HSE06 hybrid DFT run on BaCu2O2 (I4_1/amd) finished: lattice parameter a = 5.757 Å, unit cell dimension c = 10.06 Å, crystallographic density Dx = 5.904 g/cm3, average nearest-neighbour interatomic distance = 1.998 Å, shortest bond length from O to its first coordination sphere = 1.841 Å, maximum first-shell bond length around oxygen = 1.841 Å; vs measured: a = 5.722, c = 10.064 Å (diffraction)
r2SCAN meta-GGA run on body-centered cubic vanadium finished: lattice parameter a = 2.983 Å, crystallographic density Dx = 6.371 g/cm3, average nearest-neighbour interatomic distance = 2.584 Å, shortest interatomic contact = 2.584 Å; vs measured: a = 3.03 Å (bcc), density = 6.1 g/cm³ (bcc)
optB86b-vdW run on NaCl-type strontium selenide finished: lattice parameter a = 6.239 Å; vs measured: a = 6.24 Å (NaCl type)
DFT (PBEsol) run on Cu2SnS3 (dicopper tin trisulfide) (Cc), pressurized to 3 GPa finished: lattice parameter a = 6.518 Å, b lattice parameter = 11.28 Å, unit cell dimension c = 6.537 Å, crystallographic density Dx = 5.019 g/cm3, average nearest-neighbour interatomic distance = 2.266 Å, shortest bond length from Sn to its first coordination sphere = 2.396 Å; vs measured: Cu2SnS3 (Cc): a = 6.66, b = 11.54, c = 6.66 Å (powder, XRD, on the paper's own axes); Cu2SnS3 (monoclinic, Cc) at ambient pressure: density = 4.708 g/cm³ (single crystal, X-ray density)
r2SCAN meta-GGA run on AgCuAl3 (P-3m1), Pd_Ag defect, 1-in-8 replacement finished: lattice parameter a = 4.223 Å, unit cell dimension c = 10.35 Å, average distance from the impurity site to the 11 nearest atoms = 2.715 Å, relative change in volume per atom = -0.733 %
r2SCAN meta-GGA run on Be2Zn2TeSe3 (Pm), -2% biaxial strain in the (100) plane finished: lattice parameter a = 6.506 Å, b lattice parameter = 3.805 Å, unit cell dimension c = 6.650 Å, crystallographic density Dx = 5.178 g/cm3, average nearest-neighbour interatomic distance = 2.310 Å, shortest bond length from Se to its first coordination sphere = 2.234 Å
B3LYP run on rhombohedral cesium germanium chloride (remark: it relaxed far from the starting structure) finished: lattice parameter a = 7.691 Å, unit cell dimension c = 11.215 Å
r2SCAN meta-GGA run on Hf2Ni2Zn3 (C2/m) finished: lattice parameter a = 8.849 Å, b lattice parameter = 4.042 Å, unit cell dimension c = 6.224 Å, crystallographic density Dx = 10.72 g/cm3, average nearest-neighbour interatomic distance = 2.489 Å, angle β between the conventional lattice vectors a and c = 111.1 °